First-principles data

r2SCAN+rVV10 predicts that MnOSbY in P4/nmm, No. 129 has a ρ_calc of 6.07 g/cc, an energy above the convex hull of competing phases of -20 meV/atom and an atomisation energy per atom of 5.33 eV/atom.
PBEsol predicts that rutile tin dioxide has a lowest Γ-point phonon frequency excluding acoustic modes (imaginary reported as negative) of 95.90 cm-1, an average κ_L at room temperature of 36.94 W/m-K, a κ_L (⊥ c, 300 K) of 31.08 W/m-K, a lattice contribution to the c-axis thermal conductivity at room temperature of 48.66 W/m-K and a κ_l,avg (300 K, no isotope scattering) of 38.90 W/m-K. In the lab, it shows a thermal conductivity of 30.3 W/(m K) (ceramic, 311 K, 98% SnO2, bulk density 6.62 g/cm3), a thermal conductivity of 55 W/(m K) (rutile, in the basal plane) and a thermal conductivity of 98 W/(m K) (along c, 300 K).
HSE06 predicts that SSeSn2 in R3m, No. 160 has a theoretical E_g of 0.38 eV.
PW91 gives rock-salt SrTe in Fm-3m (-3% uniaxial strain along [001]) a ΔE vs. the undeformed cell of 9.105 meV/atom and a longitudinal stress in uniaxial tension (+) or compression (−) of -2.662 GPa.